DFT results

Within DFT (r2SCAN), triclinic TlAsSe2 [P1] is found to have a volume per atom of 30 Å3/atom. Experimentally, TlAsSe2 (P21/c) has a volume of 27.29 Å³/atom (293 K, diffraction).

trigonal rubidium lithium iridium iodide (Rb2LiIrI6) [P-3m1] was studied in r2SCAN+rVV10, where its volume per atom equals 37 Å3/atom.

Within r2SCAN+rVV10, triclinic CdSbS3 [P-1] is found to have a lowest zone-center optical phonon frequency of 55 1/cm and a highest zone-centre vibrational frequency including the LO shift of 479 1/cm.

Within DFT (r2SCAN), KCo2AsTe [I4mm] is found to have an E_f of -0.3 eV atom⁻¹.